Task: estimate the DFT-LDA result for tetragonal Mo2B.
Answer: TDDFT absorption depth at 30.4 nm 6.1 nm, TDDFT absorption depth at 58.4 nm 6.0 nm, R(30.4 nm) from TDDFT 3.91 % and R(58.4 nm) from TDDFT 40.8 %

Q: What does DFT-LDA give for BeCuS2 (#115)?
A: The computed band gap is 0.00 eV.

Task: estimate the DFT (PBE) result for HfVSi (I4/mmm).
Answer: volumetric mass density 8.88 g/cc, formation energy ΔEcp relative to the most competing phases 18 meV/atom, cohesive energy of the solid 6.16 eV atom⁻¹ and N(EF) 0.50 per eV per atom

Task: estimate the DFT (PBEsol) result for YZn (#225).
Answer: volume per atom 24.7 Å^3/atom
Experiment gives YZn (Pm-3m) a volume of 22.90 Å³/atom (diffraction).

Q: What does DFT (PBEsol) give for zinc-blende AlAs (F-43m) (-0.75% biaxial strain in the (110) plane)?
A: The lowest optical phonon frequency at Γ (imaginary shown as negative) is 357.4 cm⁻¹.

Q: What does DFT (PBE) give for HfZrTi2N4 (#119)?
A: The N(E) within ~0.2 eV of EF is 0.406 states/eV per atom.

Q: What does PBE0 give for KBr (Pm-3m)?
A: The computed minimum vertical band gap is 6.239 eV.
Measurements on KBr (rock salt, Fm-3m) find a band gap of 7.4 eV (mostly low-temperature values).

Q: What does hybrid DFT (HSE06) give for Cs2KLaP2 (Ibam)?
A: The computed direct gap Eg^dir is 1.95 eV.

Q: What does r2SCAN+rVV10 give for PdCl2 (P21/c)?
A: The volumetric mass density is 4.32 g/cc, the formation energy ΔEcp relative to the most competing phases is 23 meV/atom and the cohesive energy of the solid is 3.05 eV atom⁻¹.
When PdCl2 (phase not stated) is measured, the density is 4.08 g/cm³ (291 K) and the cohesive energy is 2.83 eV per atom (heats of formation).

Q: What does DFT (r2SCAN) give for Cu2(SO4)3 (#148)?
A: The ΔEf is -1.11 eV atom⁻¹.

Task: estimate the DFT (PBEsol) result for NiCu2Al (#10) (remark: without LO-TO splitting).
Answer: highest phonon wavenumber at q = 0 (without LO–TO splitting) 334 cm⁻¹

Q: What does DFT (r2SCAN) give for Na2CdS2 (Ibam)?
A: The volume per atom is 23.6 Å^3/atom.

Task: estimate the DFT (PBE) result for ordered Ta0.5Nb0.5C (#164).
Answer: volume per atom 11.9 Å^3/atom

Task: estimate the DFT (r2SCAN) result for TaMnSb2 (#164).
Answer: volumetric mass density 9.12 g/cc, formation energy ΔEcp relative to the most competing phases 151 meV/atom, cohesive energy of the solid 4.14 eV atom⁻¹ and N(EF) 0.26 per eV per atom

Q: What does DFT (PBE) give for the (101) surface of RhPb2 (I4/mcm)?
A: The E_surf is 0.53 J m-2.

Task: estimate the DFT (r2SCAN) result for BaAl2O4 (#40).
Answer: ΔEf -3.33 eV atom⁻¹
When BaAl2O4 (hexagonal, P63) is measured, the formation enthalpy is -2324.2 kJ/mol (298 K).